First-principles data

crystal & symmetry & case & expt. & method & remark & maximum zone-center phonon frequency (no LO-TO splitting) [cm⁻¹] \\
\hline
FeSi-type CoSi & - & - & highest zone-centre phonon 423.4 cm⁻¹ (B20 cubic, single crystal, 40 K, inelastic neutron scattering) & vdW-DF2 & without LO-TO splitting & 390 \\
rhombohedral GeTe & - & +1% uniaxial strain along [1-100] & unstrained GeTe (rhombohedral, R3m): highest zone-centre phonon 122 cm⁻¹ (A1 mode, Raman) & MACE-MPA-0 (machine-learned potential) & without LO-TO splitting & 139 \\
MgAs₂O₆ & P-31m & - & - & HSE06 & without LO-TO splitting & 770 \\
Sr₃SbAs & Pmmn & - & - & r2SCAN+rVV10 & has imaginary modes; without LO-TO splitting & 170 \\
potassium strontium niobium chloride (K₂SrNb₆Cl₁₈) & R-3 & - & - & r²SCAN & without LO-TO splitting & 365 \\
rock salt CoO & - & - & highest zone-centre phonon 335.2 cm⁻¹ (295 K, infrared reflectivity) & PBE0 & without LO-TO splitting & 345 \\
scandium vanadium fluoride (ScVF₇) & Cmcm & - & - & r2SCAN+U & has imaginary modes; without LO-TO splitting & 743 \\
Hf-Ag-In compound HfAg₂In & P2/m & - & - & r²SCAN & doubtful; without LO-TO splitting & 174 \\
La-Ag-Zn-Al compound La₄AgZn₂Al & R-3m & - & - & PET-MAD-S 1.6 (machine-learned potential) & without LO-TO splitting & 195 \\
Cs3SO4Br & P-43m & - & - & r²SCAN & without LO-TO splitting & 1044 \\
potassium palladium selenide (K₂PdSe₂) & Immm & - & - & GGA-PBEsol & without LO-TO splitting & 236 \\
CsCoO2 & Cmce & - & - & r2SCAN+U & has imaginary modes; without LO-TO splitting & 801 \\
ZrSc₂Pt₃Pd₃In₃ & Imm2 & -2% biaxial strain in the (100) plane & - & r²SCAN & without LO-TO splitting & 238 \\
RbPtO6Br & P312 & - & - & r²SCAN & without LO-TO splitting & 684 \\
strontium lithium antimonide (SrLiSb) & P-6m2 & - & - & PET-OMat-S (machine-learned potential) & without LO-TO splitting & 369 \\
Ag₂(NO₃)Br & Pnma & - & - & r²SCAN & has imaginary modes; without LO-TO splitting & 1409 \\